Formula & Space group & System & Theory & Remark & Result & experiment \\
\hline
rhombohedral InGa₃P₃As & R3m, no. 160 & in the InGa₃P₃Sb lattice & HSE12s & - & calculated lowest direct band-gap energy E_dir 0.790 eV & - \\
trigonal RbKNbF₆ & P3̄1c, no. 163 & - & DFT (r2SCAN) & - & modulus of the potassium nuclear quadrupole coupling e²Qq/h 3.27 MHz; highest NQR transition frequency for K 1.63 MHz; Vzz at the Nb nucleus -9.77 ×10²¹ V/m²; electric field gradient asymmetry η at the niobium nucleus 0.00; modulus of the niobium nuclear quadrupole coupling e²Qq/h 75.6 MHz; highest NQR transition frequency for Nb 12.6 MHz & - \\
Lu (0001) (P6₃/mmc) grown on NiAl (111) (Pm3̄m) & - & - & r2SCAN+rVV10 & - & work of separation (WoS) 3.83 J/m²; d_min (film–substrate) 2.44 angstrom; Φ(Lu) − Φ(NiAl) -0.85 eV & - \\
CrAu3 & Pm-3m & - & DFT (PBEsol) & - & volume per atom 16.5 Å3/atom & - \\
AgInS2 & R-3m & - & HSEsol & - & volume per atom 19.3 Å3/atom & volume = 19.76 Å³/atom (diffraction) \\
GaN (0001)A (P6₃mc)/MoS₂ (0001) (R3m) heterostructure & - & - & r2SCAN+rVV10 with HSE06 band edges & - & VBO (GaN − MoS₂) -2.01 eV; CBO (GaN − MoS₂) -0.219 eV & - \\
hexagonal Co₂CuGe₂ & P6̄m2, no. 187 & - & OFR2 & - & D_calc 8.40 g/cm^3; electronic density of states at the Fermi level N(EF) 0.49 per eV per atom & - \\
orthorhombic Ca₂BiNbO₆ & Cmc2₁, no. 36 & - & DFT (r2SCAN) & - & ⟨V_Bader⟩(Ca) 12.2 Å^3; ⟨V_Bader⟩(Bi) 20.4 Å^3; ⟨V_Bader⟩(Nb) 11.8 Å^3; ⟨V_Bader⟩(O) 16.2 Å^3 & - \\
monoclinic Ta₃SBr₇ & Cm, no. 8 & mobile holes (h⁺) & r2SCAN + spin-orbit coupling & The undoped crystal's own electrons and holes change the coefficient by 10 μV/K or more up to 10¹⁸ per cm³ at 600 K and up to 10¹⁹ at 900 K, and the second set's often at heavier doping and lower temperature too. Those values, of which some even have their sign reversed, hang on the gap, and on giving electrons and holes the same relaxation time. r2SCAN usually makes a gap too narrow. HSE06 gives these bands a gap of 1.58 eV; The holes are so heavy that they may hop rather than move in bands, which the calculation assumes & thermoelectric power at 600 K and a carrier density of 1e+18 cm⁻³ 746 μV/K; thermoelectric power at 600 K and a carrier density of 1e+19 cm⁻³ 583 μV/K; thermoelectric power at 600 K and a carrier density of 1e+20 cm⁻³ 384 μV/K; thermoelectric power at 600 K and a carrier density of 1e+21 cm⁻³ 181 μV/K & - \\
triclinic BaAu₂SnSe₃S & P1, no. 1 & - & r2SCAN+rVV10 and r2SCAN & signs depend on the cell's orientation & piezoelectric stress constant (e21) -0.11 C/m²; piezoelectric stress constant (e22) -0.02 C/m²; piezoelectric stress constant (e23) 0.09 C/m²; piezoelectric stress constant (e24) 0.00 C/m²; piezoelectric stress constant (e25) 0.02 C/m²; piezoelectric stress constant (e26) 0.00 C/m² & - \\
Sr6Zn5Al & Cmmm & - & DFT (r2SCAN) & - & D(EF) 0.67 per eV per atom & - \\
BaPtSi & P213 & (111) surface, ending in Pt over 3 Si and, on the other side, ending in Ba over Si & DFT (r2SCAN) & - & average surface formation energy 1.06 J/m²; mean surface stress (fxx + fyy)/2 (tension positive) 0.1 N/m & - \\
tetragonal Ba₂Pt₃CuSb₄ & P4̄m2, no. 115 & - & DFT (r2SCAN) & - & Sb 5s PDOS per atom integrated over occupied states 1.7; EF-referenced center of mass of the occupied Sb 5s partial DOS -9.66 eV; Sb 5p PDOS per atom integrated over occupied states 3.7; EF-referenced center of mass of the occupied Sb 5p partial DOS -3.45 eV & - \\
rock-salt BaO & Fm-3m & - & DFT (r2SCAN) & without LO-TO splitting & ω_max(Γ) 103 cm^-1 & highest zone-centre phonon = 146 cm⁻¹ (infrared TO mode) \\
rhombohedral Li₄Fe₃GaO₈ & R3̄m, no. 166 & - & r2SCAN+U+rVV10 & - & shear modulus G 84 GPa; Young modulus 209 GPa & - \\
cubic Ga₄BiAs₃ & P4̄3m, no. 215 & - & r2SCAN+rVV10 & - & formation energy per atom -0.27 eV atom⁻¹ & - \\
monoclinic K₂Ag₂PaSe₄ & C2/m, no. 12 & - & r2SCAN+rVV10 & - & magnetic moment 0.00 Bohr magnetons per atom & - \\
hexagonal ErPdAl & P6̄2m, no. 189 & - & DFT (r2SCAN) & - & room-temperature resistivity 30.0 μΩ cm & - \\
orthorhombic YSc₂O₄ & Cmcm, no. 63 & - & DFT (r2SCAN) & - & Vzz at the Y nucleus 10.2 ×10²¹ V/m²; electric field gradient asymmetry η at the yttrium nucleus 0.96; Vzz at the Sc nucleus -1.47 ×10²¹ V/m²; electric field gradient asymmetry η at the scandium nucleus 0.34; modulus of the scandium nuclear quadrupole coupling e²Qq/h 7.82 MHz; highest NQR transition frequency for Sc 1.66 MHz & - \\
orthorhombic Y₄Ga₃Si & Pmm2, no. 25 & - & DFT (r2SCAN) & metallic, and in good metals electrons carry most of the heat & B/G ratio 1.43; longitudinal sound velocity vL 5.31 km s⁻¹; S-wave velocity VS 3.20 km s⁻¹; average acoustic velocity 3.54 km s⁻¹; characteristic Debye temperature Θ 369 K; κph,min 0.80 W m⁻¹ K⁻¹ & - \\
monoclinic Fe₂O(CO₃)₂ & C2/c, no. 15 & - & r2SCAN+U+rVV10 & - & mean Bader effective charge QB of Fe 1.92 e; mean Bader effective charge QB of C 2.39 e; mean Bader effective charge QB of O -1.23 e & - \\
rhombohedral yttrium iodide (YI₃) & R3̄, no. 148 & - & r2SCAN and r2SCAN+rVV10 & - & εs 6.8 & - \\
HfRhNi2 & P4/mmm & Cu substituting for Rh, 1 in 8 & DFT (r2SCAN) & - & near-Fermi-level density of states (DOS, window half-width ≈ 0.4 eV) 0.532 states/eV per atom; spin polarization near EF -36.93 %; highest spin moment of any atom 0.221 μB & - \\
(010)-oriented orthorhombic MgTiAu₄ surface & Cmmm, no. 65 & thickness t = 12.9 Å & WC & - & near-Fermi-level density of states (DOS, window half-width ≈ 0.2 eV) 0.718 states/eV per atom & - \\
tetragonal Fe₄Co₅ & I4/mmm, no. 139 & - & DFT (r2SCAN) & - & maximum local magnetic moment 3.08 μB; μ0M 2.38 T; absolute spin polarisation at the Fermi level 19 %; energy gain of the FM state over the most stable alternative spin configuration 71 meV per magnetic atom & - \\
Cu3SnO4 & Cm & - & DFT (r2SCAN) & - & volume per atom 12.7 Å3/atom & - \\
GaN (0001̄) covered by RhTe & - & - & r2SCAN with HSE06 band edges & this method failed its lab check & barrier height ΦBn 1.07 eV; barrier height ΦBp 2.08 eV & - \\
cubic tellurium (Te) & Pm3̄m, no. 221 & external pressure of 6 GPa & hybrid DFT (HSE06) & - & near-Fermi-level density of states (DOS, window half-width ≈ 0.2 eV) 0.424 states/eV per atom; Fermi-surface average of vF 19.55 10⁵ m/s & - \\
tetragonal EuBi₂O₄Br & P4/mmm, no. 123 & - & DFT (r2SCAN) & - & ⟨V_Bader⟩(Eu) 14.5 Å^3; ⟨V_Bader⟩(Bi) 20.3 Å^3; ⟨V_Bader⟩(O) 13.5 Å^3; ⟨V_Bader⟩(Br) 33.2 Å^3 & - \\
tetragonal NbRh & P4/mmm, no. 123 & - & DFT (r2SCAN) & - & K0 237 GPa & - \\
monoclinic IrV₃O₉ & C2/c, no. 15 & substitutional fluorine impurity at the oxygen site, 8f site at (0.1, 0.39, 0.91) & r2SCAN with HSE06 band edges & further charges may be stable & unpaired-electron count n_unp at a net charge of +1 0.00; unpaired-electron count n_unp at a net charge of 0 1 & - \\
monoclinic YIn₂GaS₆ & C2/c, no. 15 & - & r2SCAN+rVV10 & - & elastic constant C44 15.9 GPa; elastic constant C55 22.4 GPa; elastic constant C66 17.1 GPa; elastic constant C15 2.4 GPa; elastic constant C25 3.9 GPa; elastic constant C35 0.2 GPa & - \\